compound  space group  system  method  remark  result  expt.
rhombohedral AgNa6F12  R-3, rhombohedral  -  DFT (r2SCAN)  -  energy above the convex hull 44 meV/atom; cohesive energy E_c 3.16 eV per atom; density of states at the Fermi level 0.13 per eV per atom; unrenormalised electronic heat capacity coefficient 5.9 mJ/(mol K²); density ρ 3.01 g/cm3  -
cubic IrNbTaTi  F-43m, cubic  -  PBEsol+DMFT  -  Sommerfeld coefficient 7.888 mJ/(mol K²)  -
triclinic FeLa4Si  P-1, triclinic  -  DFT (r2SCAN)  -  energy above the convex hull 104 meV/atom; cohesive energy E_c 4.37 eV per atom; density of states at the Fermi level 0.93 per eV per atom; unrenormalised electronic heat capacity coefficient 13.20 mJ/(mol K²); density ρ 6.00 g/cm3  -
triclinic Pd3FeBi2O8  P-1, triclinic  -  r2SCAN+U  -  isochoric molar heat capacity at 50 K 56 J/(mol K); isochoric molar heat capacity at 100 K 123 J/(mol K); isochoric molar heat capacity at 200 K 225 J/(mol K); isochoric molar heat capacity at 298 K 279 J/(mol K); isochoric molar heat capacity at 600 K 328 J/(mol K); isochoric molar heat capacity at 1000 K 342 J/(mol K)  -
FeScSi  -  film, in (100) orientation,, thickness ≈ 10 Å, indices referred to the ordered cell  PBEsol+DMFT  -  Sommerfeld coefficient 11.667 mJ/(mol K²)  -
monoclinic CoMnY2Si2C  Cm, monoclinic  -  DFT (r2SCAN)  -  energy above the convex hull 5 meV/atom; cohesive energy E_c 5.40 eV per atom; density of states at the Fermi level 0.42 per eV per atom; unrenormalised electronic heat capacity coefficient 7.00 mJ/(mol K²); density ρ 5.44 g/cm3  -
hexagonal Zn4HfMg  P6/mmm, hexagonal  -  DFT (r2SCAN)  -  energy above the convex hull 0.0 meV/atom; cohesive energy E_c 2.57 eV per atom; density of states at the Fermi level 0.27 per eV per atom; unrenormalised electronic heat capacity coefficient 3.78 mJ/(mol K²); density ρ 7.77 g/cm3; spin-orbit-corrected formation energy per atom -0.237 eV per atom  -
rhombohedral NbSr3NaO6  R-3c, rhombohedral  -  DFT (r2SCAN)  -  S_vib(50 K) 16 J/(mol K); S_vib(100 K) 68 J/(mol K); S_vib(200 K) 175 J/(mol K); S_vib(298 K) 260 J/(mol K); S_vib(600 K) 432 J/(mol K); S_vib(1000 K) 569 J/(mol K)  -
cubic IrRhMgGe  F-43m, cubic  -  DFT (r2SCAN)  -  energy above the convex hull 37 meV/atom; cohesive energy E_c 5.04 eV per atom; density of states at the Fermi level 0.38 per eV per atom; unrenormalised electronic heat capacity coefficient 3.56 mJ/(mol K²); density ρ 11.65 g/cm3; spin-orbit-corrected formation energy per atom -0.482 eV per atom  -
tetragonal Sn3Pd4YLa2  P-4m2, tetragonal  -  DFT (r2SCAN)  -  energy above the convex hull 65 meV/atom; cohesive energy E_c 4.71 eV per atom; density of states at the Fermi level 0.73 per eV per atom; unrenormalised electronic heat capacity coefficient 17.3 mJ/(mol K²); density ρ 8.08 g/cm3; spin-orbit-corrected formation energy per atom -0.889 eV per atom  -
monoclinic VNb2S4  C2/m, monoclinic  -  DFT (r2SCAN)  -  energy above the convex hull 33 meV/atom; cohesive energy E_c 5.52 eV per atom; density of states at the Fermi level 0.25 per eV per atom; unrenormalised electronic heat capacity coefficient 4.13 mJ/(mol K²); density ρ 4.98 g/cm3  -
tetragonal ordered InP0.25As0.75  P-4m2, tetragonal  -  DFT-PBEsol  -  lowest optical phonon frequency at Γ (imaginary shown as negative) 47.90 1/cm; α_V/3 (300 K) 5.097 ×10⁻⁶ K⁻¹; mean Gruneisen parameter ⟨γ⟩ (300 K) 0.623; constant-pressure heat capacity (Cp) at 300 K 47.18 J/(mol K); entropy at 298.15 K 74.86 J/(mol K)  -
orthorhombic Au3CuLa2  Pmm2, orthorhombic  -  DFT (r2SCAN)  -  energy above the convex hull 0.0 meV/atom; cohesive energy E_c 4.42 eV per atom; density of states at the Fermi level 0.65 per eV per atom; unrenormalised electronic heat capacity coefficient 9.18 mJ/(mol K²); density ρ 10.95 g/cm3; spin-orbit-corrected formation energy per atom -0.767 eV per atom  -
cubic CuIrRhGe  F-43m, cubic  -  DFT (r2SCAN)  -  energy above the convex hull 33 meV/atom; cohesive energy E_c 5.33 eV per atom; density of states at the Fermi level 0.31 per eV per atom; unrenormalised electronic heat capacity coefficient 2.96 mJ/(mol K²); density ρ 13.58 g/cm3; spin-orbit-corrected formation energy per atom -0.238 eV per atom  -
BaCaMgBi2  Cmc21  -  r2SCAN+rVV10  -  S_vib(50 K) 42.5 J/(mol K); S_vib(100 K) 99.0 J/(mol K); S_vib(200 K) 173.5 J/(mol K); S_vib(298 K) 221.0 J/(mol K); S_vib(600 K) 306.5 J/(mol K); S_vib(1000 K) 370.0 J/(mol K)  -
TiTa2Sn  Cmcm  -  DFT (r2SCAN)  -  energy above the convex hull 62 meV/atom; cohesive energy E_c 6.12 eV per atom; density of states at the Fermi level 0.92 per eV per atom; unrenormalised electronic heat capacity coefficient 8.64 mJ/(mol K²); density ρ 11.42 g/cm3; spin-orbit-corrected formation energy per atom -0.156 eV per atom  -
orthorhombic AlSi  Pmma, orthorhombic  -  PET-MAD, harmonic, at constant volume, on a structure that the potential relaxed and DFT didn't  -  harmonic phonon heat capacity at 298 K calculated with a machine-learned potential 42.6 J/(mol K)  -
orthorhombic GaSr4Si3  Pmm2, orthorhombic  -  DFT (r2SCAN)  -  energy above the convex hull 3 meV/atom; cohesive energy E_c 3.55 eV per atom; density of states at the Fermi level 0.24 per eV per atom; unrenormalised electronic heat capacity coefficient 4.64 mJ/(mol K²); density ρ 3.66 g/cm3  -
orthorhombic RuMo2Nb3  Cmmm, orthorhombic  -  DFT (r2SCAN)  -  energy above the convex hull 3 meV/atom; cohesive energy E_c 6.38 eV per atom; density of states at the Fermi level 0.57 per eV per atom; unrenormalised electronic heat capacity coefficient 8.10 mJ/(mol K²); density ρ 9.66 g/cm3  -
SrSi2  P4332  -  DFT (r2SCAN)  -  α_V/3 (300 K) 11.13 ×10⁻⁶ K⁻¹; mean Gruneisen parameter ⟨γ⟩ (300 K) 1.339; constant-pressure heat capacity (Cp) at 300 K 68.49 J/(mol K); entropy at 298.15 K 90.00 J/(mol K)  -
monoclinic Fe6Mn  C2/m, monoclinic  -  PBEsol+DMFT  not the ground state  Sommerfeld coefficient 52.878 mJ/(mol K²)  -
Ba4Pd3Ag  Pmm2  -  DFT (r2SCAN)  -  energy above the convex hull 5 meV/atom; cohesive energy E_c 3.42 eV per atom; density of states at the Fermi level 0.42 per eV per atom; unrenormalised electronic heat capacity coefficient 8.00 mJ/(mol K²); density ρ 6.34 g/cm3  -
rhombohedral YAl3 (yttrium trialuminide)  R-3m, rhombohedral  -  PET-OMAD-S (machine-learned potential)  -  α_V/3 (300 K) 11.53 ×10⁻⁶ K⁻¹; mean Gruneisen parameter ⟨γ⟩ (300 K) 1.369; constant-pressure heat capacity (Cp) at 300 K 92.64 J/(mol K); entropy at 298.15 K 109.12 J/(mol K)  -
tetragonal PdMoTi6  I4/mmm, tetragonal  -  DFT (r2SCAN)  -  energy above the convex hull 56 meV/atom; cohesive energy E_c 4.89 eV per atom; density of states at the Fermi level 1.13 per eV per atom; unrenormalised electronic heat capacity coefficient 21.28 mJ/(mol K²); density ρ 6.19 g/cm3  -
cubic ordered Mg2Ge0.0625Si0.9375  Im-3m, cubic  element: Ge  r2SCAN, harmonic  -  first phonon band gap edge ratio from r2SCAN (upper/lower, 1 when there is no gap) 1; zero-point energy E_ZP from r2SCAN phonons 42.5 meV/atom; phonon entropy at 298 K calculated with r2SCAN 75.6 J/(mol K); germanium phonon band centre ω_av (r2SCAN) 152 1/cm; average force constant of the Ge atoms from the r2SCAN meta-GGA 112 N/m; 1D u_rms(Ge) at 0 K (r2SCAN) 0.0419 angstrom  -
tetragonal CoBaSi  P4/nmm, tetragonal  (1 0 0) face, film thickness 3.9 Å  PBEsol+DMFT  -  Sommerfeld coefficient 5.418 mJ/(mol K²)  -
glassy SnSe (atomic ratio Sn:Se = 13:87)  -  -  r2SCAN+rVV10  a learned potential made the glass  S_vib at T = 300 K 5.33 k_B per atom; zero-point energy (ZPE) 24.0 meV/atom  -
monoclinic Pt2La5O12  C2/m, monoclinic  -  DFT (r2SCAN)  -  S_vib(50 K) 32 J/(mol K); S_vib(100 K) 114 J/(mol K); S_vib(200 K) 285 J/(mol K); S_vib(298 K) 428 J/(mol K); S_vib(600 K) 724 J/(mol K); S_vib(1000 K) 958 J/(mol K)  -
Ti4SiAsN2  P-6m2  -  DFT (r2SCAN)  -  energy above the convex hull 95 meV/atom; cohesive energy E_c 5.82 eV per atom; density of states at the Fermi level 0.43 per eV per atom; unrenormalised electronic heat capacity coefficient 8.08 mJ/(mol K²); density ρ 5.32 g/cm3  -
hP12-tungsten diboride (WB2)  P63/mmc, hexagonal  -  DFT (r2SCAN)  -  bulk modulus of elasticity at 0 K 326 GPa; bulk modulus of elasticity at 300 K 323 GPa; heat capacity C_p at 300 K 49.5 J/(mol K); heat capacity per unit mass at 300 K 0.241 J/(g K); electronic heat capacity 0.6 J/(mol K)  bulk modulus = 349 GPa (powder, ultrasonic)
tetragonal GaFe8C4  I4/m, tetragonal  cell parameters taken from Fe8GaN4  PBEsol+DMFT  -  Sommerfeld coefficient 125.96 mJ/(mol K²)  -
ZrP2S7  Fddd  -  r2SCAN+rVV10  -  isochoric molar heat capacity at 50 K 44 J/(mol K); isochoric molar heat capacity at 100 K 108 J/(mol K); isochoric molar heat capacity at 200 K 178 J/(mol K); isochoric molar heat capacity at 298 K 209 J/(mol K); isochoric molar heat capacity at 600 K 238 J/(mol K); isochoric molar heat capacity at 1000 K 245 J/(mol K)  -